We ran DFT-PBEsol on the yttrium zirconium nitride YZrN2 (space group R-3m) and found that its volume is 12.8 Å³ per atom.
When Ti2PdAg (space group Fm-3m) is calculated with r²SCAN-L, the volume is 16.9 Å³ per atom.
When HfNb3O6 (space group R-3) is calculated with LAK, the volume is 14.6 Å³ per atom.
When the strontium bismuth tantalum oxide Sr2BiTaO6 (space group Fm-3m) is calculated with DFT-PBEsol, the volume is 15.3 Å³ per atom.
When the potassium strontium neptunium oxide KSr2NpO5 (space group Immm) is calculated with DFT-r2SCAN, the volume is 17.7 Å³ per atom.
When CaZn(CO3)2 (space group P-42_1m) is calculated with PBE0, the volume is 12.1 Å³ per atom.
In the lab, unstrained NiGe (Pnma) shows a volume of 13.40 Å³/atom (diffraction). When orthorhombic NiGe (space group Pnma) (-3% uniaxial strain along [010]) is calculated with DFT-PBEsol, the volume is 13.1 Å³ per atom.
We ran rVV10 on Pt5Se6Te4 (space group P3m1) (at 1.5 GPa) and found that its volume is 22.9 Å³ per atom.